We ran r²SCAN-L on Mg2ZrCu intermetallic in I4/mmm, tetragonal and found that its density of states within about 0.2 eV of the Fermi energy is 0.496 states/eV per atom.

We ran BLYP on the (101) surface of PtAl4Ge in P4/mmm (3.4 Å film) and found that its density of states within about 0.2 eV of the Fermi energy is 0.290 states/eV per atom.

When barium rhodium iridium silicide (BaRhIrSi2) in I-4m2, tetragonal is calculated with SG4, the density of states within about 0.2 eV of the Fermi energy is 0.273 states/eV per atom, the Voigt–Reuss–Hill shear modulus is 62.36 GPa, the Young's modulus (Voigt–Reuss–Hill average) is 149.0 GPa, the elastic constant C11 is 216.2 GPa, the elastic constant C12 is 88.10 GPa and the elastic constant C13 is 49.10 GPa.

We ran SOGGA on La3LuPt4Sn2 intermetallic in Amm2, orthorhombic and found that its density of states within about 0.2 eV of the Fermi energy is 0.547 states/eV per atom.

When Ag2RhCu in P4mm is calculated with TPSS, the density of states within about 0.2 eV of the Fermi energy is 0.867 states/eV per atom, the mean Fermi velocity ⟨vF⟩ is 3.560 10⁵ m/s, the spin polarisation in the vicinity of the Fermi level is -34.47 % and the largest single-site spin moment (m_max) is 0.512 Bohr magnetons.

We ran DFT (r2SCAN) on RuPt intermetallic in P4/nmm, tetragonal and found that its density of states within about 0.2 eV of the Fermi energy is 0.836 states/eV per atom and its mean Fermi velocity ⟨vF⟩ is 5.479 10⁵ m/s.

We ran DFT (PBEsol) on hafnium niobium nitride (Hf3NbN3) in R3m, rhombohedral and found that its density of states within about 0.2 eV of the Fermi energy is 0.447 states/eV per atom.

When the (1 0 0) surface plane of La4RuIr intermetallic in Cmmm, orthorhombic (14.1 Å thick layer) is calculated with r²SCAN+SOC, the density of states within about 0.2 eV of the Fermi energy is 0.660 states/eV per atom.

We ran r²SCAN+rVV10 on platinum palladium germanide (PtPd3Ge4) in Pm, monoclinic and found that its density of states within about 0.2 eV of the Fermi energy is 0.251 states/eV per atom.

We ran GFN1-xTB (tight binding) on rock-salt GeC in Fm-3m and found that its density of states within about 0.2 eV of the Fermi energy is 0.478 states/eV per atom, its mean Fermi velocity ⟨vF⟩ is 5.484 10⁵ m/s and its ΔE relative to R3m is 961.5 meV atom⁻¹.

We ran DFT (r2SCAN) on a (001)-oriented film of titanium tantalum germanide (TiTa2Ge6) (~14 Å thick ({0001} of the parent hexagonal lattice), outermost Ta replaced by Mo) and found that its density of states within about 0.2 eV of the Fermi energy is 0.598 states/eV per atom.

We ran DFT (LDA) on strontium gold sulfide (SrAuS2) in R-3m, rhombohedral and found that its density of states within about 0.2 eV of the Fermi energy is 1.093 states/eV per atom and its mean Fermi velocity ⟨vF⟩ is 2.059 10⁵ m/s.

When LaNiZnGa in R3m is calculated with DFT (LDA), the density of states within about 0.2 eV of the Fermi energy is 0.779 states/eV per atom and the mean Fermi velocity ⟨vF⟩ is 3.265 10⁵ m/s.

We ran DFT (r2SCAN) on AsSe2 in R-3m, rhombohedral (lattice fixed to that of SbSe2) and found that its density of states within about 0.2 eV of the Fermi energy is 0.704 states/eV per atom.

When B1 cadmium selenide (+1% isotropic strain within the (001) plane) is calculated with DFT (PBEsol), the density of states within about 0.2 eV of the Fermi energy is 0.306 states/eV per atom, the mean Fermi velocity ⟨vF⟩ is 4.126 10⁵ m/s, the ħω_p (directional average) is 2.107 eV, the ab-plane unscreened plasma frequency is 2.029 eV, the c-axis Drude plasma frequency is 2.255 eV and the ρ0λ averaged over transport directions is 44.05 10⁻¹⁶ Ω m².

When TiMoCN in P4/mmm, tetragonal (lattice fixed to that of TiZrCN) is calculated with DFT (r2SCAN), the density of states within about 0.2 eV of the Fermi energy is 0.616 states/eV per atom and the mean Fermi velocity ⟨vF⟩ is 5.272 10⁵ m/s.

When the (1 1 0) surface plane of VPt4 intermetallic in I4/m, tetragonal (8.7 Å thick layer) is calculated with DFT (PBEsol), the density of states within about 0.2 eV of the Fermi energy is 1.161 states/eV per atom.

We ran DFT (r2SCAN) on Ga4AlN4As in R3m and found that its density of states within about 0.2 eV of the Fermi energy is 0.103 states/eV per atom.

We ran WC on Cu5Pb intermetallic in C2/m, monoclinic and found that its density of states within about 0.2 eV of the Fermi energy is 0.298 states/eV per atom.

When the (1 0 0) surface plane of ordered Ta0.875Nb0.125 in I4/mmm, tetragonal (11.6 Å thick layer) is calculated with vdW-DF2, the density of states within about 0.2 eV of the Fermi energy is 1.386 states/eV per atom.

We ran DFT (r2SCAN) on Mg2Sc2Cu intermetallic in I4/mmm, tetragonal (uniaxial [100] strain of -1%) and found that its density of states within about 0.2 eV of the Fermi energy is 0.655 states/eV per atom.

When CuAl2Si in P63/mmc is calculated with DFT (r2SCAN), the density of states within about 0.2 eV of the Fermi energy is 0.408 states/eV per atom.

When tin lead silicide (Sn2Pb3Si3) in Amm2, orthorhombic (+0.75% isotropic strain within the (001) plane) is calculated with DFT (PBEsol) (remark: doubtful: the k-mesh, or the interpolation on it, may be too coarse), the density of states within about 0.2 eV of the Fermi energy is 0.154 states/eV per atom.

Experiment gives Sr3Fe2O5 (Immm) an ordered moment of 2.76 μB (for Fe, at 1.4 K, by neutron diffraction, on a powder). We ran DFT (r2SCAN) on strontium iron oxide (Sr3Fe2O5) in Immm, orthorhombic (under 4 GPa pressure) and found that its density of states within about 0.2 eV of the Fermi energy is 0.222 states/eV per atom, its spin polarisation in the vicinity of the Fermi level is -68.20 % and its largest single-site spin moment (m_max) is 3.210 Bohr magnetons.

When the (100) surface of LaCu2P2 in P4/nmm (8.4 Å film) is calculated with r²SCAN+SOC, the density of states within about 0.2 eV of the Fermi energy is 0.200 states/eV per atom.

We ran DFT (PBEsol) on PdS2 in Pnnm and found that its density of states within about 0.2 eV of the Fermi energy is 0.548 states/eV per atom.

When ordered Sn0.5Ge0.25Si0.25 in Pmm2, orthorhombic (under 0.5 GPa pressure) is calculated with optB88-vdW, the density of states within about 0.2 eV of the Fermi energy is 0.065 states/eV per atom.

We ran BEEF-vdW on palladium nickel indium antimonide (PdNi2InSb) in P3m1, trigonal and found that its density of states within about 0.2 eV of the Fermi energy is 0.599 states/eV per atom.

When cobalt ruthenium arsenide (CoRuAs2) in P21/m, monoclinic (lattice fixed to that of CoRuP2) is calculated with DFT (r2SCAN), the density of states within about 0.2 eV of the Fermi energy is 0.302 states/eV per atom.

When a (010)-oriented film of TiNi5 intermetallic (~10 Å thick) is calculated with WC, the density of states within about 0.2 eV of the Fermi energy is 1.145 states/eV per atom.

Experiment gives unstrained Ni3Al (cubic Cu3Au type (L1_2), Pm-3m) an ordered moment of 0.075 μB (for Ni, magnetisation). We ran DFT (PBEsol) on γ′-Ni3Al in Pm-3m (+1.6% biaxial strain in the (001) plane) and found that its density of states within about 0.2 eV of the Fermi energy is 0.920 states/eV per atom, its mean Fermi velocity ⟨vF⟩ is 2.347 10⁵ m/s, its spin polarisation in the vicinity of the Fermi level is -37.66 %, its largest single-site spin moment (m_max) is 0.258 Bohr magnetons, its E(ε) − E(0) is 3.683 meV atom⁻¹ and its average in-plane stress (tensile positive) is 3.147 GPa.

We ran DFT (r2SCAN) on ordered Sn2.5Si1.5Pb in R3m, rhombohedral and found that its density of states within about 0.2 eV of the Fermi energy is 0.325 states/eV per atom.